First-principles data

Crystal; Space group; System; Theory; Remark; Result; expt.
spinel ZnSc2Se4; -; free holes; HSE06 with spin–orbit coupling; -; "highest power factor over relaxation time (300 K) 5.6 ×10¹⁰ W/(m K² s); highest power factor over relaxation time (600 K) 15 ×10¹⁰ W/(m K² s); highest power factor over relaxation time (900 K) 28 ×10¹⁰ W/(m K² s)"; -
InScBi; P4/nmm; in the unit cell of MgScBi; HSE06; -; density of states within about 0.2 eV of the Fermi level 0.559 states/eV per atom; -
InGaAs2; Pmn21; -; HSE06; -; computed band gap 0.69 eV; Ga0.5In0.5As (alloy, F-43m): band gap 0.72 eV (polycrystal, 300 K, direct, n = 5e16 to 2.5e18 cm-3, photoconductivity)
Pd5BiSb; P4/mmm; -; r2SCAN; -; "states at the Fermi level per eV per atom of its element (Pd 4d) 0.51; states at the Fermi level per eV per atom of its element (Bi 6s) 0.10; states at the Fermi level per eV per atom of its element (Bi 6p) 0.88; states at the Fermi level per eV per atom of its element (Sb 5s) 0.14; states at the Fermi level per eV per atom of its element (Sb 5p) 0.58"; -
Ta2Ru5CuB2; P4/mbm; -; r2SCAN; -; "reflectance (450 nm) 56 %; reflectance (550 nm) 55 %; reflectance (633 nm) 53 %; reflectance (650 nm) 54 %"; -
RbScCr2O8; P-3m1; (10-12) surface, terminated by O over O and CrO2; r2SCAN; -; surface energy 0.31 J/m2; -
tetragonal SrC2; -; -; RPBE; -; energy of formation -0.01 eV/atom; formation enthalpy -75 kJ/mol, or -0.259 eV/atom (tetragonal, 298.15 K)
Si2CN4(100) (Aea2) on NaBr(110) (Fm-3m); -; -; r²SCAN+rVV10; -; "work of separation 0.456 J/m²; shortest distance across 2.37 Å; interface dipole 0.837 eV"; -
Mn2GeSe4; I-42m; -; r²SCAN+rVV10; -; "gap slope with pressure -47.9 meV/GPa; computed gap slope with log volume 1.46 eV; computed least direct gap slope with log volume 2.13 eV; log moment slope with log volume 0.18; hydrostatic bulk modulus 30.6 GPa"; -
TaMoN; P4/nmm; -; r2SCAN; -; "percent change of axes for 1 percent of volume (a) 0.30; percent change of axes for 1 percent of volume (c) 0.39"; -
FeGa3; P4_2/mnm; -; LAK; -; energy of formation 0.06 eV/atom; formation enthalpy -99.2 kJ/mol (powder, 298 K, direct synthesis calorimetry)
ZnGaON; P1; -; r2SCAN; -; volume 11.7 Å³/atom; -
Ag2BiCu4O8; I4/mmm; -; r2SCAN; -; "density 6.20 g/cm³; energy above competing phases 88 meV/atom; cohesive energy 3.71 eV/atom; states at Fermi level 0.33 per eV per atom"; -
TiNb2C3; C2/m; -; r2SCAN; -; "states at the Fermi level per eV per atom of its element (Ti 3d) 0.39; states at the Fermi level per eV per atom of its element (Nb 4d) 0.46; states at the Fermi level per eV per atom of its element (C 2p) 0.16"; -
KTb(CO3)2; C2/c; -; r²SCAN shifted to the HSE06 gap; -; "refractive index at 589 nm (at 25° from c) 1.56; refractive index at 589 nm (at 46° from a) 1.69; refractive index at 589 nm (along b) 1.69"; -
Sr2Pt4Zn3Sn; P-4m2; -; r2SCAN; -; energy of formation -0.77 eV/atom; -
Nb5Ir; Cmmm; -; r2SCAN; -; "width of hyperbolic range 0.00 eV; mean interband ε2 from 800 to 2500 nm 61"; -
orthorhombic BaGe2; -; -; r2SCAN; -; "electron Frohlich coupling 0.635; electron polaron binding 9.3 meV; electron polaron mass 0.41 m_e; hole Frohlich coupling 0.689; hole polaron binding 10 meV; hole polaron mass 0.49 m_e"; -
La2P4O13; C2/c; calculated at 300 K; r2SCAN; -; isochoric heat capacity 1.85 MJ/(m³ K); -
Fe4O5; Cmcm; -; r²SCAN+U and HSE06; -; "electronic permittivity 7.03; ionic permittivity 16.1; refractive index 2.65; birefringence 0.232; reflectance below the gap 0.204; electronic polarisability 14.4 Å³ per formula unit"; -
2D heterostructure In2Se3-tet/WSeS; -; -; r²SCAN+rVV10; -; "binding energy 14.7 meV/Å²; spacing 3.44 Å; interface dipole -0.0146 eV"; -
HgIn4P4S; R3m; temperature: 300, mass of: Hg, mass: 114.8; Boltzmann equation in r²SCAN, with Hg's mass set to 114.8; -; "share of the lattice thermal conductivity that is tunnelling between modes at 300 K by the Boltzmann equation in r2SCAN, with one element's mass changed 1.62 %; share of the heat-carrying phonons' scattering that is by four-phonon collisions at 300 K by the Boltzmann equation in r2SCAN, with one element's mass changed 26.9 %; free path beyond which half of the heat is carried at 300 K by the Boltzmann equation in r2SCAN, with one element's mass changed 32.1 nm; lattice thermal conductivity along a at 300 K by the Boltzmann equation in r2SCAN, with one element's mass changed 6.30 W/(m K); lattice thermal conductivity along b at 300 K by the Boltzmann equation in r2SCAN, with one element's mass changed 6.30 W/(m K); lattice thermal conductivity along c at 300 K by the Boltzmann equation in r2SCAN, with one element's mass changed 2.16 W/(m K)"; -
InSc3Ag2; P4/mmm; -; r2SCAN; without LO-TO splitting; top optical phonon 225 cm-1; -
La3Au3Bi4; I-43d; -; Boltzmann equation in the hybrid HSE06; -; "share of the lattice thermal conductivity that is tunnelling between modes at 300 K by the Boltzmann equation in HSE06 8.70 %; ratio of the best direction's lattice thermal conductivity to the worst's at 300 K by the Boltzmann equation in HSE06 1.00; lattice thermal conductivity in its worst direction at 300 K by the Boltzmann equation in HSE06 1.57 W/(m K); mean width of the phonons, as a share of their frequency, at 300 K by the Boltzmann equation in HSE06 1.32 %; mean lattice thermal conductivity in HSE06 at 300 K 1.57 W/(m K)"; -